Formula & Symmetry & Case & Method & V/N [Å3/atom] & measured \\
\hline
thortveitite-type In$_{2}$Si$_{2}$O$_{7}$ & - & -1.6% axial strain in the [001] direction & PET-OMAD-S (machine-learned potential) & 12.0 & unstrained In2Si2O7 (C2/m): volume 11.89 Å³/atom (300 K, diffraction) \\
V$_{2}$NiRu$_{7}$Si$_{6}$ & Fmm2 & (001) biaxial strain, ε = -1.5% & DFT-PBEsol & 12.2 & - \\